Rh5Ga6 [Immm], (123) surface
functional: r2SCAN meta-GGA
surface energy γ: 1.4 J/m²

MnGaGe [P4/nmm], -3.6% biaxial strain in the (100) plane
functional: rVV10
N(E) within ~0.2 eV of EF: 0.551 states/eV per atom
spin polarization around the Fermi energy: -46.21 %
highest spin moment of any atom: 1.754 Bohr magnetons
expt.: unstrained MnGaGe (Cu2Sb type, P4/nmm): ordered moment 1.66 μB (for Mn, M(I) site)

post-perovskite CaSnO3
functional: r2SCAN meta-GGA
average volume per atom: 12 Å3/atom
expt.: CaSnO3 (Pm-3m): volume 10.97 Å³/atom (diffraction)

Pt2ZrGa [Fm-3m]
functional: r2SCAN meta-GGA
electron occupation of the 4p subshell per gallium atom: 2.4
DOS-weighted average of E − EF over occupied Ga 4p states: -4.14 eV

Si(001)/SiO2 interface with roughness and interstitial Na, 1.69×10¹⁴ per cm²
functional: r2SCAN meta-GGA
remark: energies inside the insulator are largely the cost of charging the slab; an idealized interface; this method failed its lab check
energy of an interstitial in bulk Si relative to the main interface site: 2.42 eV
E(interstitial at interface) − E(main interface site): 0.00 eV
energy change on moving from the main interface site to an interstitial site in the interior of SiO2: 0.97 eV

α-Zr
functional: r2SCANh
cell length a: 3.251 Å
unit cell dimension c: 5.150 Å
expt.: a = 3.23, c = 5.133 Å (hcp, 298 K)

Ta3Pd intermetallic [Cmmm], (100) facet, 8.6 Å film
functional: DFT (PBEsol)
theoretical band gap: 0.0 eV

bismuth gallium selenide (BiGaSe3) [Ama2], conduction-band electrons
functional: r2SCAN + spin-orbit coupling
maximum power factor per unit relaxation time (PF/τ) at 300 K: 6.1 ×10¹⁰ W/(m K² s)
maximum power factor per unit relaxation time (PF/τ) at 600 K: 15 ×10¹⁰ W/(m K² s)
maximum power factor per unit relaxation time (PF/τ) at 900 K: 22 ×10¹⁰ W/(m K² s)